First-principles data

mercury(II) sulfide (HgS) [P6_3/m, no. 176], p-type carriers
functional: HSE06 + SOC
highest power factor over relaxation time (300 K): 5.1 ×10¹⁰ W/(m K² s)
highest power factor over relaxation time (600 K): 12 ×10¹⁰ W/(m K² s)
highest power factor over relaxation time (900 K): 17 ×10¹⁰ W/(m K² s)

Na3BiNp2Se6 [C2/m]
functional: r2SCAN+rVV10
electrons per atom (filled shells, Se 4p): 4.7
band centre from the valence band top (filled shells, Se 4p): -2.75 eV

MgLaNi2Ga2 [P-3m1, no. 164]
functional: PET-OMat-S (machine-learned potential)
lowest optical phonon at the zone centre (negative if imaginary): 81.78 cm⁻¹

PdPt2Zn [P4/mmm, no. 123]
functional: r2SCAN
mean Bader charge (Pd): 0.11 e
mean Bader charge (Pt): -0.40 e
mean Bader charge (Zn): 0.69 e

half-Heusler HfRhBi, at T = 300 K
functional: r2SCAN
median free path (heat carriers): 52 nm
median speed (heat carriers): 2.1 km/s
median lifetime (heat carriers): 19 ps

In3GaO6 [R-3], O vacancy, site 18f at 0.02 0.2 0.4
functional: HSE06
remark: further charges may be stable
transition level above valence band (+2/+1): 2.79 eV
transition level below conduction band (+2/+1): 0.20 eV
transition level above valence band (+1/0): 2.82 eV
transition level below conduction band (+1/0): 0.18 eV

TaNbSe8ICl [P1, no. 1]
functional: LDA
remark: doubtful: it includes the strain energy of another functional's geometry
energy of formation: -0.58 eV/atom

Cu2CdSiSe2S2 [C2, no. 5]
functional: r2SCAN
highest polar longitudinal frequency: 507 cm-1

CaZn3F8 [Cm, no. 8]
functional: r2SCAN
remark: signs depend on the cell's orientation
Pockels coefficient (r13): 0.32 pm/V
Pockels coefficient (r23): 0.20 pm/V
Pockels coefficient (r21): 0.16 pm/V
Pockels coefficient (r42): -0.04 pm/V

Ba2CaCr2O6 [I4/mmm, no. 139]
functional: r2SCAN+U
hole mass (in the ab plane): 2.6 m_e

ordered Cd0.75Zn0.25Te [P-43m, no. 215]
functional: r2SCAN
band gap's slope at 300 K (by vibrations at a fixed lattice): -0.27 meV/K
band gap's zero point shift (by vibrations at a fixed lattice): -35 meV
band gap's shift at 300 K (by vibrations at a fixed lattice): -101 meV

NdCrB4 [Pbam]
functional: r2SCAN
states at the Fermi level per eV per atom of its element (Nd 5d): 0.11
states at the Fermi level per eV per atom of its element (Cr 3d): 0.14
states at the Fermi level per eV per atom of its element (B 2p): 0.017

In2Ga4AlN7 [Imm2, no. 44]
functional: r2SCAN+rVV10
computed band gap: 1.17 eV

ScAl3 (110) with a Pt2Si (112) overlayer
functional: r2SCAN+rVV10
work of separation: 3.17 J/m²
shortest distance across: 2.42 Å
contact potential: 1.73 eV

In3(BF4)F2 [Cmcm, no. 63], p-type carriers
functional: HSE06 + SOC
Seebeck coefficient at 900 K (doping 1e+18 per cm³): 682 μV/K
Seebeck coefficient at 900 K (doping 1e+19 per cm³): 484 μV/K
Seebeck coefficient at 900 K (doping 1e+20 per cm³): 287 μV/K
Seebeck coefficient at 900 K (doping 1e+21 per cm³): 107 μV/K

brownmillerite Sr2In2O5 [Ima2], interstitial H
functional: r2SCAN with HSE06 band edges
transition level above valence band (+1/-1): 2.17 eV
transition level below conduction band (+1/-1): 0.13 eV

Rb2NpO2F4 [C2/m, no. 12]
functional: r2SCAN
energy above hull: 0.0 meV/atom
cohesive energy: 4.91 eV/atom
density: 5.33 g/cm³
formation energy with spin-orbit coupling: -3.250 eV/atom

K2ZrGe2O7 [C2/c, no. 15], F_O center, Wyckoff site 8f, x = 0.13, y = 0.06, z = 0.46
functional: HSE06
transition level above valence band (+1/-1): 4.27 eV
transition level below conduction band (+1/-1): 1.67 eV

metallic silver (Ag) [Im-3m, no. 229], at 2 GPa
functional: MS2
volume: 16.6 Å³/atom
lab value: Ag (Fm-3m) at ambient pressure: volume 16.87 Å³/atom (diffraction)

ordered MgSe0.5Te0.5(110) surface [P4/mmm, no. 123], film 14.3 angstroms in thickness
functional: mBEEF
surface energy: 0.17 J/m2

rhombohedral LaAlO3 (10-14) with a Cu2SnS3 (010) overlayer
functional: r2SCAN+rVV10
work of separation: 1.35 J/m²
shortest distance across: 2.13 Å
interface dipole: 1.14 eV

I-42d MgSiAs2(101) on Cmce Ba2PdF6(100)
functional: r2SCAN+rVV10
work of separation: 1.21 J/m²
shortest distance across: 1.70 Å
interface dipole: 0.41 eV

R-3m As(0001) on Cmcm YGe3(010)
functional: r2SCAN+rVV10
work of separation: 1.53 J/m²
shortest distance across: 2.86 Å
contact potential: 1.92 eV

Ti4ON3 [Pm-3m, no. 221], dilute limit of Cu doping
functional: r2SCAN
remark: it replaces Ti; with a chemical potential of -1.0 eV for the replaced atom
heat of solution from its element: 2.65 eV